First-principles data

karrooite (MgTi2O5) (Cmcm) | revTPSS | ΔH_f: -3.03 eV per atom; vs experiment: formation enthalpy = -2509 kJ/mol (298 K, NIST-JANAF thermochemical tables)